Crystal & Space group & System & Theory & Remark & Result & expt. \\
\hline
WRu2Pt & Fm-3m & - & r²SCAN+SOC & - & ΔH$_f$ 0.2 eV/atom & - \\
rhombohedral Pb$_3$Sb$_4$O$_{13}$ & R3m & - & r2SCAN meta-GGA & - & D$_{calc}$ 7.59 g cm⁻³; signed distance to the hull of all other phases (positive above) 11 meV per atom; E$_{coh}$ 4.30 eV/atom & - \\
cubic CsCoO$_2$ & Fd-3m & - & r²SCAN+rVV10 & the magnetic order is undecided & max. atomic moment 2.77 μ_B; energy by which FM order is favored over the best competing order -239 meV per magnetic atom & CsCoO2 (Cmce): ordered moment = 2.628 μB (for Co, 300 K, neutron powder diffraction) \\
MoSi3C4 & P3m1 & - & PET-OMAD-S (machine-learned potential) & - & bulk modulus 213 GPa & - \\
Sc3Hg3CN & P3m1 & - & r²SCAN+rVV10 & - & solar-weighted absorptance of a planar surface 45 %; Q$_{LSP}$ (−ε′/ε″) at 633 nm 0.00; reflectance R at λ = 633 nm 54 %; reflectance difference between polarizations at 633 nm 2 points & - \\
orthorhombic LiCaN & Pnma & - & r2SCAN meta-GGA & without LO-TO splitting & top zone-centre optical mode 627 cm⁻¹ & - \\
InAlP2 & P-4m2 & -1.2% uniaxial strain along [100] & HSE06@PBE & - & theoretical bandgap energy 2.2 eV & Al0.5In0.5P (alloy, F-43m): smallest direct gap = 2.61 eV (film, 6e+17 carriers per cm³, p-type cladding layer in laser structure, photoreflectance) \\
cubic NiSi$_2$ & Fm-3m & at 6 GPa & DFT (PBEsol) & - & atomic volume 13 Å³/atom & NiSi2 (Fm-3m) at ambient pressure: volume = 13.17 Å³/atom (diffraction) \\
trigonal Ta$_2$NbB$_3$S$_2$ & P3m1 & - & r²SCAN+rVV10 & - & D$_{calc}$ 8.43 g cm⁻³; E$_{coh}$ 7.03 eV/atom & - \\
KNiPO4·H2O & Pmn21 & - & r2SCAN meta-GGA & - & max. atomic moment 1.67 μ_B; J$_s$ 0.00 T; energy by which FM order is favored over the best competing order -4 meV per magnetic atom & - \\
trigonal Ru$_3$Os$_9$B$_{14}$H$_2$ & P3m1 & - & time-dependent r²SCAN & - & position of the main maximum of −Im(1/ε) in TD-DFT 28.9 eV & - \\
WO(P2O7) & C2/m & - & r²SCAN+rVV10 & - & D$_{calc}$ 4.65 g cm⁻³; signed distance to the hull of all other phases (positive above) -13 meV per atom; E$_{coh}$ 5.77 eV/atom & - \\
tetragonal AlMo$_3$ & P4/mmm & - & DFT (PBE) & - & elastic stiffness constant C$_{44}$ 79.87 GPa; Poisson's ratio from the Hill-averaged bulk and shear moduli 0.341; aggregate compressional wave velocity V$_P$ 6.106 km/s; polycrystalline transverse sound velocity 3.003 km/s; Debye temperature derived from elastic moduli 402.0 K & - \\
TlTa2S4 & R-3m & - & r²SCAN+rVV10 & - & highest Drude plasma frequency along any direction 4.18 eV; ħω_p,max − ħω_p,min 3.56 eV & - \\
cubic Pd$_3$Zn & Pm-3m & - & r2SCAN meta-GGA & - & ΔH$_f$ -0.3 eV/atom & - \\
tetragonal KCaP & P4/nmm & - & HSE06 hybrid DFT & - & ΔH$_f$ -0.9 eV/atom & - \\
hexagonal Sr$_3$La$_2$I$_6$Br$_6$ & P6/m & - & r²SCAN+rVV10 & - & magnetization M 0.0 Bohr magnetons per atom & - \\
orthorhombic VSiB & Cmcm & - & r2SCAN meta-GGA & - & resistivity ρ at 300 K 13 micro-ohm cm & - \\
corundum-type In2O3 & R-3c & +1% biaxial strain in the (0001) plane & DFT (PBE) & doubtful & static dielectric constant κ 14 & - \\
Li2PdF4 & C2/m & - & HSE06 hybrid DFT & - & theoretical bandgap energy 2.7 eV & - \\
RaHgTeS & Cmc21 & gap: own, wavelength: 589, thickness: 500 & r²SCAN with independent particles and r²SCAN's gap, where absorption reaches 1 per μm & - & photon energy at which the absorption coefficient reaches 1 μm⁻¹ 1.25 eV & - \\
monoclinic CaCdSi$_2$O$_6$ & C2/c & - & r2SCAN meta-GGA & - & D$_{calc}$ 4.15 g cm⁻³; E$_{coh}$ 5.75 eV/atom & - \\
cubic KNbO$_3$ & - & ε_[111] = -0.8%, uniaxial & rev-vdW-DF2 & doubtful & directionally averaged hole effective mass (harmonic mean) 1.477 m₀ & - \\
rhombohedral NiCoO$_2$ & R-3m & - & derived from harmonic phonons (r²SCAN+U, with PBE+U's Born charges) & - & r2SCAN+U lattice heat capacity per unit volume at 298 K in the harmonic approximation 3.61 MJ/(m³·K) & - \\
trigonal PaO$_2$Cl & P-3m1 & - & r²SCAN+rVV10 & - & ΔH$_f$ -3.4 eV/atom & - \\
hexagonal U$_2$Mn$_3$Si & P6$_3$/mmc & - & r2SCAN meta-GGA & - & ΔH$_f$ -0.2 eV/atom & - \\
cubic ScPd$_3$ & Pm-3m & in the TiPd$_3$ lattice & DFT (PBEsol) & - & lowest optical-branch frequency at the BZ center (negative for an imaginary mode) 158.7 cm⁻¹ & - \\
Ag with 0.12% Bi, 80 nm grains and Σ5(100) twist boundaries & - & - & PBE segregation energy in McLean's isotherm & - & solute concentration in the grain interior 0.109 at% & - \\
fluorite-type SrF$_2$ & - & - & HSE06 hybrid DFT & - & magnetization M 0.0 Bohr magnetons per atom & - \\
tetragonal NH$_4$Na$_2$I$_3$ & I-42m & - & r²SCAN+rVV10 & - & min. optical phonon freq. -253 cm⁻¹; ω$_{max}$(Γ) with LO–TO splitting 3400 cm⁻¹ & - \\
NaZnSb & P4/nmm & - & DFT (PBEsol) & - & atomic volume 24 Å³/atom & volume = 24.61 Å³/atom (diffraction) \\
Sr2CdAs2 & Cmc21 & - & r²SCAN+rVV10 & - & D$_{calc}$ 5.10 g cm⁻³; signed distance to the hull of all other phases (positive above) -73 meV per atom; E$_{coh}$ 3.42 eV/atom & - \\